First-principles data

r2SCAN+rVV10 gives NaPb2YBr8 in P2/m a heat of formation of -1.50 eV atom⁻¹.

r²SCAN predicts that BaZrN2 in P4/nmm has a lowest zone-center optical phonon frequency (negative if imaginary) of 77.95 cm^-1, a lattice thermal conductivity (κ<sub>xx</sub> + κ<sub>yy</sub> + κ<sub>zz</sub>)/3 at 300 K of 5.608 W/m·K, an in-plane (⊥ c) lattice thermal conductivity at 300 K of 6.333 W/m·K and a mean phonon thermal conductivity κ<sub>ph</sub> at 300 K, excluding phonon-isotope scattering of 5.640 W/m·K.

GGA-PBEsol gives Al<sub>3</sub>Mn<sub>4</sub>Si in P4/mmm a bulk modulus B<sub>0</sub> of 177 GPa.

HSE predicts that BaMgPdCd in R3m has a density of states within about 0.2 eV of the Fermi energy of 0.535 states/eV per atom, an avg. Fermi velocity v<sub>F</sub> of 6.144 10⁵ m/s, an isotropic shear modulus μ (Hill approximation) of 13.51 GPa, a polycrystalline Young's modulus (Hill) of 35.74 GPa, a c<sub>11</sub> of 64.84 GPa and a c<sub>12</sub> of 33.19 GPa.

GGA-PBEsol predicts that AlHfNiZn in P6<sub>3</sub>mc (remark: without LO-TO splitting) has a highest-frequency Γ mode without LO–TO splitting of 340 cm^-1.

r2SCAN+rVV10 predicts that vanadium(110) [Im-3m] on a tin telluride (110) [Fm-3m] substrate (remark: this method failed a lab check: work of separation) has a work of separation of 2.42 J m⁻².

r2SCAN+U gives MoO<sub>6</sub>Sc<sub>2</sub>V in R3 a C<sub>15</sub> of -12.9 GPa.

r2SCAN+U+rVV10 gives MgMoF6 in C2/m a mean atomic volume of 12.5 Å³/atom.

r2SCAN+rVV10 predicts that Ba<sub>2</sub>GeTe<sub>4</sub> in Ama2 has a C<sub>44</sub> of 12.5 GPa, a C<sub>55</sub> of 12.1 GPa and a C<sub>66</sub> of 11.4 GPa.

r2SCAN+rVV10 predicts that amorphous Si52Y29K13Ca6 oxide (remark: a learned potential made the glass) has a 300 K min. thermal conductivity (Cahill-Pohl) of 0.93 W/m·K, a high-temperature minimum thermal conductivity (Cahill model) of 1.0 W/m·K, a longitudinal sound velocity of 5.37 km/s and a shear wave velocity of 2.87 km/s.

r²SCAN gives InIr<sub>2</sub>Zr<sub>2</sub> in P4/mbm a density of states at the Fermi level of 0.51 per eV per atom.

r2SCAN+rVV10 and r2SCAN predicts that La3InSe6 in Cmc21 has a Fröhlich α (electrons) of 1.83, a polaron binding energy E<sub>pol</sub> (electron) of 47 meV, an effective mass of the electron polaron of 1.4 mₑ and a mean longitudinal optical phonon energy of 25 meV.

r2SCAN+rVV10 gives GaSe<sub>2</sub> in P-1 a mean atomic volume of 25.6 Å³/atom.

r2SCAN+U gives BaCoO<sub>7</sub>YZn<sub>3</sub> in Cmc2<sub>1</sub> a hole eff. mass (a direction) of 1.0 mₑ, a m*<sub>h</sub>,∥c of 14 mₑ and a m<sub>h</sub>* along b of 27 mₑ.

r2SCAN+U predicts that CaNi<sub>2</sub>O<sub>8</sub>P<sub>2</sub> in C2/c has an average atomic basin volume of calcium from Bader analysis of 11.9 Å^3, an average atomic basin volume of nickel from Bader analysis of 9.9 Å^3, an average atomic basin volume of phosphorus from Bader analysis of 2.8 Å^3 and an average atomic basin volume of oxygen from Bader analysis of 14.5 Å^3.

r²SCAN predicts that O<sub>6</sub>OsScY in P-31c has a net magnetic moment μ of 0.22 μ_B/atom.

r2SCAN+rVV10 gives C<sub>7</sub>H<sub>4</sub>EuO<sub>5</sub>P in Pna2<sub>1</sub> a m*<sub>h</sub>,∥c of 1.1 mₑ and a m<sub>h</sub>* along b of 3.7 mₑ.

r²SCAN predicts that UBN in Cmcm has a site magnetic moment (max.) of 1.51 μ_B, a magnetization of 0.00 T, an absolute spin polarisation at the Fermi level of 0.00 % and a min(E<sub>non</sub>-FM) − E<sub>FM</sub> of -46 meV per magnetic atom.

r²SCAN gives Pd3S2 in R32 (remark: metallic, and in good metals electrons carry most of the heat) an electronic thermal conductivity κ<sub>e</sub> at 300 K estimated using the Wiedemann-Franz law of 22 W/m·K, a K/μ of 3.33, a longitudinal wave speed c<sub>L</sub> of 4.62 km/s, a transverse speed of sound of 2.14 km/s, a Debye sound velocity v<sub>D</sub> of 2.41 km/s, a Debye characteristic temperature of 278 K and a minimum lattice thermal conductivity of 0.74 W/m·K.

HSE12s gives the (110) surface of CaSr<sub>3</sub>Zn<sub>2</sub> in P4/mmm (film 8.2 angstroms in thickness) a work function of 2.74 eV.

r²SCAN gives a neutral missing Fe atom (V<sub>Fe</sub>) in Fe<sub>4</sub>MnTi in F-43m (24-atom supercell, referenced to the pure elements) (remark: doubtful) a formation energy of 2.11 eV.

r²SCAN predicts that GaGeMg in R-3m has a Mg-site V<sub>zz</sub> of -0.05 ×10²¹ V/m², an electric field gradient asymmetry η at the magnesium nucleus of 0.00, a magnitude of the Mg quadrupole coupling constant of 0.236 MHz, a highest-frequency Mg NQR line of 0.071 MHz, a Ga-site V<sub>zz</sub> of -2.48 ×10²¹ V/m² and an electric field gradient asymmetry η at the gallium nucleus of 0.00.

In experiments on O8Te3Zn2 (C2/c), a = 12.681, b = 5.2, c = 11.786 Å (single crystal, single-crystal X-ray diffraction, on the paper's own axes). GGA-PBE predicts that zincospiroffite (O<sub>8</sub>Te<sub>3</sub>Zn<sub>2</sub>) has a lattice parameter along the a axis of 12.918 Å, a cell length b of 5.290 Å, a c of 12.112 Å and an angle β between lattice vectors a and c of 100.03 deg.

r²SCAN gives La<sub>3</sub>O<sub>3</sub>Sb in C2/m (at 600 kelvin) a size of cubic forces relative to harmonic forces in per cent for classical thermal motion of 23, a percent 4-phonon contribution to τ⁻¹ of heat-carrying phonons of 12 and a percentage of lattice thermal conductivity from wave-like tunnelling of 22.

r²SCAN gives In<sub>2</sub>MgY in P4/mmm an average atomic basin volume of yttrium from Bader analysis of 17.9 Å^3, an average atomic basin volume of magnesium from Bader analysis of 9.0 Å^3 and an average atomic basin volume of indium from Bader analysis of 34.5 Å^3.

r²SCAN predicts that the 119Sn Mössbauer spectrum of La2Cu4Ga3Sn in P-4m2 has a Sn isomer shift δ (vs. CaSnO<sub>3</sub> or SnO<sub>2</sub>) of 1.78 mm/s, a quadrupole splitting ΔE<sub>Q</sub> of Sn of 1.31 mm/s, a Sn-site V<sub>zz</sub> of -15.8 ×10²¹ V/m² and an electric field gradient asymmetry η at the tin nucleus of 0.00.

r2SCAN+rVV10 gives the (101) surface of bismuthinite (Bi<sub>2</sub>S<sub>3</sub>) (outermost layer S, subsurface S) a specific surface energy of 0.37 J m⁻².

HSE gives the (110) surface of HgMgTlY in F-43m (film 12.7 angstroms in thickness) a work function of 3.78 eV.

r2SCAN+U gives Mg<sub>2</sub>O<sub>4</sub>Zr in P4<sub>1</sub>22 a mean atomic volume of 11.9 Å³/atom.

HSE06 + SOC predicts that Nb2O3 in R-3 (remark: The electrons are so heavy that they may hop rather than move in bands, which the calculation assumes) has an undoped a-axis Seebeck coefficient at 300 K of 534 uV/K, an undoped a-axis Seebeck coefficient at 600 K of 315 uV/K, an undoped a-axis Seebeck coefficient at 900 K of 213 uV/K, an intrinsic Seebeck coefficient along the c axis at 300 K of 602 uV/K, an intrinsic Seebeck coefficient along the c axis at 600 K of 362 uV/K and an intrinsic Seebeck coefficient along the c axis at 900 K of 272 uV/K.

r²SCAN predicts that a neutral missing N atom (V<sub>N</sub>) in CuMo<sub>6</sub>N<sub>2</sub>Zn<sub>3</sub> in R32 has a change in net spin moment caused by a single vacancy of 0.00 μ_B.

r2SCAN+rVV10 predicts that Sr2CaAuN in P4/mmm has a ρλ product along the least favorable axis of 24.0 ×10⁻¹⁶ Ω m².